Simulation summary

With r2SCAN+rVV10 with HSE06 band edges, we obtain for the Bi$_2$OS$_2$ (001)/CaF$_2$ (110) interface, lattice match 2 a valence band discontinuity ΔE$_v$ (positive if higher in Bi$_2$OS$_2$) of 3.64 eV and a conduction band discontinuity ΔE$_c$ (positive if higher in Bi$_2$OS$_2$) of -4.92 eV.
With LAK, we obtain for Li$_2$PbCl$_4$ in C2/m, monoclinic a conduction-band effective mass of 0.61 m_e.
Calculations on N on Sn's site in SrCaSn in Pnma with r2SCAN with HSE06 band edges yield an unpaired-spin count for q = +1 of 0.00 and an unpaired-spin count for q = 0 of 1.
Calculations on ScNi$_9$Sn$_2$ in P4/mmm, tetragonal with r2SCAN yield a density of states at the Fermi energy of 0.61 per eV per atom.
With r2SCAN+U, we obtain for α-CoSO$_4$ a ΔE$_f$ of -1.6 eV/atom. As measured, it has a formation enthalpy of -888 kJ/mol, or -1.534 eV/atom (powder, 298.15 K, calorimetry).
Calculations on MnFeW2P4 in P-3m1 (1 + 1 superlattice) with PBEsol yield a ΔE$_f$ of -0.6 eV/atom.
With r2SCAN+rVV10, we obtain for GaAsO$_4$ (0001) deposited on trigonal Pr$_2$O$_3$ (0001) an interfacial work of separation of 1.75 J/m^2, a minimum interfacial distance of 1.81 angstrom and an interface dipole (ID) of 1.46 eV.
Calculations on BaAg$_3$Si$_2$ in C2/m, monoclinic with r2SCAN yield an interband ε$_2$ at 3 eV of 9.6 and an interband ε$_2$ at 5 eV of 7.0.
Calculations on Te$_6$AsP$_7$ in Pm, monoclinic with HSE06+D3(BJ) yield a DOS near E$_F$ (about ±0.4 eV) of 0.164 states/eV per atom.
With r2SCAN, we obtain for Fe$_2$Ni$_2$Cu in C2/m, monoclinic a nearest-neighbour Fe–Ni distance of 2.45 angstrom and a nearest-neighbour Ni–Cu distance of 2.48 angstrom.
With r2SCAN+rVV10, we obtain for NaLi4I5 in I4/mmm a mean Na Bader volume of 9.3 Å³, a mean Li Bader volume of 4.3 Å³ and a mean I Bader volume of 50.5 Å³.
With r2SCAN, we obtain for PdAu in Pm$\bar{3}$m, cubic (SL with (m, n) = (1, 1)) a calculated bandgap of 0.0 eV.
Calculations on CaLaAg2 in Fm-3m with r2SCAN yield a real part of the dielectric constant at a wavelength of 633 nm of -0.11 and a dielectric loss factor ε″ at 633 nm wavelength of 7.2.
With r2SCAN + SOC, we obtain for electron carriers in ScTaO$_4$ in C2/c, monoclinic a highest power factor normalised by the relaxation time at 300 K of 13 ×10¹⁰ W/(m K² s), a highest power factor normalised by the relaxation time at 600 K of 35 ×10¹⁰ W/(m K² s) and a highest power factor normalised by the relaxation time at 900 K of 47 ×10¹⁰ W/(m K² s).
Calculations on fcc Au with r2SCAN yield a temperature coefficient of resistivity at 300 K of 0.34 % per K, an electrical resistivity at 77 K of 0.63 μΩ-cm, a 8 nm wire resistivity at 300 K along the best of three axes of 15 μΩ-cm, a current-weighted electron mean free path at 300 K of 31 nm, a transport relaxation time τ$_{tr}$ (Drude model, 300 K) of 20 fs and an electron thermal conductivity k$_e$ at 300 K (WF law) of 250 W/mK.
Calculations on PtCu3 in Pm-3m with r2SCAN yield a lattice parameter a of 3.684 angstrom, a ρ$_{calc}$ of 12.81 g cm⁻³, an average nearest-neighbour interatomic distance of 2.605 angstrom, a shortest bond length from Pt to its first coordination sphere of 2.605 angstrom and a longest Pt–neighbour distance in the first coordination sphere of 2.605 angstrom. In experiments on it, a = 3.717 Å (cubic).
Calculations on C18H10F4I2OS in P-1 with r2SCAN+rVV10 yield an abs(C$_Q$) for S of 32.4 MHz and a highest NQR transition frequency for S of 16.4 MHz.
With r2SCAN+rVV10, we obtain for the (02$\bar{1}$) facet of BaSrC$_3$ in P$\bar{1}$, triclinic a surface formation energy of 0.7 J/m^2.
Calculations on Rb$_3$Cd$_2$PdF$_9$ in P$\bar{3}$m1, trigonal with r2SCAN yield an energy above the convex hull of 13 meV atom⁻¹, a crystal binding energy relative to isolated atoms of 3.60 eV/atom and a ρ$_{calc}$ of 4.98 g cm⁻³.
With r2SCAN + SOC, we obtain for HfPtGe in Pnma (remark: The undoped crystal's own electrons and holes change the coefficient by 10 μV/K or more up to 10²⁰ per cm³ at 300 K, up to 10²¹ at 600 K and up to 10²¹ at 900 K, and the second set's often at heavier doping and lower temperature too. Those values, of which some even have their sign reversed, hang on the overlap, and on giving electrons and holes the same relaxation time. HSE06 gives these bands no gap) a Seebeck coefficient α at 300 K without doping of -18 μV/K, a Seebeck coefficient α at 600 K without doping of -18 μV/K and a Seebeck coefficient α at 900 K without doping of -23 μV/K.
With HSE06, we obtain for Hf$_3$Sn in P6$_3$/mmc, hexagonal a min. optical phonon freq. at Γ (imag. as negative) of 44.28 cm-1.
With r2SCAN shifted to the HSE06 gap, we obtain for double perovskite LiPr$_2$RuO$_6$ a refractive index n for 589 nm light polarised at 3° to the c axis of 2.38, a refractive index at 589 nm for light polarized at 39° to a of 2.43 and a RI at 589 nm (vibration direction 21° from b) of 2.47.
Calculations on ZnC$_4$H$_4$Se$_4$ in C2, monoclinic with r2SCAN yield a mean nearest-neighbour (NN) separation for selenium of 1.829 angstrom.
Calculations on Na3Ca2UO6 in C2/m with r2SCAN+U yield an energy above the convex hull of 0.0 meV atom⁻¹ and a ρ$_{calc}$ of 4.84 g cm⁻³.
With r2SCAN+rVV10, we obtain for ZrN (100) deposited on DyNiSb (100) (remark: this method failed a lab check: work of separation) an interfacial work of separation of 2.09 J/m^2.
With r2SCAN shifted to the HSE06 gap, we obtain for Cs3PbCd2F9 in P-3m1 a long-wavelength refractive index of 1.62, a clamped-ion dielectric permittivity ε(∞) of 2.62, a real refractive index (589 nm) of 1.64, a zero-frequency electronic birefringence Δn(0) of 0.002, a 589 nm birefringence of 0.002 and a V$_d$ of 46.
With r2SCAN, we obtain for Mg4AuGa in P4/mmm a reflectivity (450 nm) of 60 %, a reflectivity (550 nm) of 56 %, a reflectivity (633 nm) of 73 % and a reflectivity (650 nm) of 74 %.
Calculations on Ba2EuNbO6 in C2/c with r2SCAN yield an energy above the convex hull of 0.0 meV atom⁻¹, a crystal binding energy relative to isolated atoms of 6.16 eV/atom and a ρ$_{calc}$ of 6.61 g cm⁻³. In the lab, Ba2EuNbO6 (Fm-3m) shows a density of 6.75 g/cm³.
Calculations on NiV$_2$O$_6$ in P$\bar{1}$, triclinic (300 K) with r2SCAN+U yield a phonon frequency at 50% of cumulative κ$_{lat}$ (grain size 100 nm) of 88 cm-1 and a phonon frequency at 90% of cumulative κ$_{lat}$ (grain size 100 nm) of 240 cm-1.
With rVV10, we obtain for LiSn2As2 in R-3m a lattice parameter a of 4.087 angstrom and a unit-cell parameter c of 25.716 angstrom.
With HISS, we obtain for Li$_3$N in Pm$\bar{3}$m, cubic a min. optical phonon freq. at Γ (imag. as negative) of 271.8 cm-1.
Calculations on Y2Au4Zn in C2/m with r2SCAN yield a real part of the dielectric constant at a wavelength of 633 nm of -0.61 and a dielectric loss factor ε″ at 633 nm wavelength of 20.